Compound  Symmetry  System  Method  Remark  Result  experiment
CdTe0.625S0.375  P6_3mc  randomly substituted solid solution  hybrid DFT (HSE06)  -  theoretical band-gap energy (incl. SOC) 1.30 eV; theoretical band gap bowing parameter 1.44 eV; bowing parameter b (with SOC) 1.61 eV  -
Ba2AlBiSb  Pmmn  -  r²SCAN+rVV10  -  theoretical band-gap energy (incl. SOC) 0.00 eV  -
Hf4PtAg  P4/mmm  -  DFT (r2SCAN)  -  theoretical band-gap energy (incl. SOC) 0.00 eV  -
Pb4AsPCl2  P2/m  -  r²SCAN+rVV10  -  theoretical band-gap energy (incl. SOC) 0.00 eV  -
In0.25Sc0.75NbO4  P2/c  randomly substituted solid solution  hybrid DFT (HSE06)  -  theoretical band-gap energy (incl. SOC) 5.11 eV  -
Ca7LaW7SbO32  P-4  -  hybrid DFT (HSE06)  -  theoretical band-gap energy (incl. SOC) 5.22 eV  -
Hf6ON2  P-31m  -  DFT (r2SCAN)  -  theoretical band-gap energy (incl. SOC) 0.00 eV  -
CuSn2SeS3  R-3m  -  hybrid DFT (HSE06)  -  theoretical band-gap energy (incl. SOC) 0.00 eV  -
La3Ir7Cu2  R-3m  -  DFT (r2SCAN)  -  theoretical band-gap energy (incl. SOC) 0.00 eV  -
Sr2Pt5Au5  Pmmm  -  DFT (r2SCAN)  -  theoretical band-gap energy (incl. SOC) 0.00 eV  -
Ba2Pd4GaSn3  P-4m2  -  DFT (r2SCAN)  -  theoretical band-gap energy (incl. SOC) 0.00 eV  -
TaFeB  Pmma  -  DFT (r2SCAN)  -  theoretical band-gap energy (incl. SOC) 0.00 eV  -
Ta2NbBe9  R-3m  -  DFT (r2SCAN)  -  theoretical band-gap energy (incl. SOC) 0.00 eV  -
Cu3Sb0.875As0.125S4  I-42m  randomly substituted solid solution  hybrid DFT (HSE06)  The semilocal gap was 0.15 eV narrower at other k-points than at the end members' valleys, so the gap is too wide by about that  theoretical band-gap energy (incl. SOC) 0.41 eV; theoretical band gap bowing parameter 0.26 eV  -
HfRh  Pm-3m  -  DFT (r2SCAN)  -  theoretical band-gap energy (incl. SOC) 0.00 eV  HfRh (phase not stated): band gap 0 eV (a metal, no gap)
CuSb31O48  P1  -  r²SCANh  -  theoretical band-gap energy (incl. SOC) 1.33 eV; mass per unit volume 5.61 g/cm^3; energy above the lowest-energy combination of other phases 37 meV/atom  -
TaFeAl  Imma  -  DFT (r2SCAN)  -  theoretical band-gap energy (incl. SOC) 0.00 eV  -
HfTiBiP  P-3m1  -  DFT (r2SCAN)  -  theoretical band-gap energy (incl. SOC) 0.00 eV  -
GdYAsI2  P3m1  -  r²SCAN+rVV10  -  theoretical band-gap energy (incl. SOC) 0.00 eV  -
LaScAu  P4/nmm  -  DFT (r2SCAN)  -  theoretical band-gap energy (incl. SOC) 0.00 eV  -
SrBi2As2  R-3m  -  hybrid DFT (HSE06)  -  theoretical band-gap energy (incl. SOC) 0.00 eV  -
Al0.5Ga1.5O3  C2/m  randomly substituted solid solution  hybrid DFT (HSE06)  -  theoretical band-gap energy (incl. SOC) 4.63 eV; theoretical smallest valence-to-conduction band separation at the same k-point 4.73 eV; theoretical band gap bowing parameter 0.78 eV  Ga1.5Al0.5O3 (alloy, monoclinic beta, C2/m): band gap 5.15 eV (film, XPS energy loss onset)
SbP  C2/m  -  hybrid DFT (HSE06)  -  theoretical band-gap energy (incl. SOC) 0.00 eV  -
Ca8Ir2Ag  Cm  -  DFT (r2SCAN)  -  theoretical band-gap energy (incl. SOC) 0.00 eV  -
La2AgAu3  Imm2  -  DFT (r2SCAN)  -  theoretical band-gap energy (incl. SOC) 0.00 eV  -
Ta6Nb3Zn  P2_1/m  -  DFT (r2SCAN)  -  theoretical band-gap energy (incl. SOC) 0.00 eV  -
Ba2Au7Bi  P-4m2  -  DFT (r2SCAN)  -  theoretical band-gap energy (incl. SOC) 0.00 eV  -
LaAu3Al2  Cmcm  -  DFT (r2SCAN)  -  theoretical band-gap energy (incl. SOC) 0.00 eV  -
Bi2AsSe  P2/c  -  hybrid DFT (HSE06)  -  theoretical band-gap energy (incl. SOC) 0.00 eV  -
CaZrBi  P4/nmm  -  r²SCAN+rVV10  -  theoretical band-gap energy (incl. SOC) 0.00 eV  -
NiIr2Te4  Fd-3m  -  hybrid DFT (HSE06)  -  theoretical band-gap energy (incl. SOC) 0.00 eV  -
PdSb3Se6  P21/m  -  hybrid DFT (HSE06)  -  theoretical band-gap energy (incl. SOC) 0.00 eV  -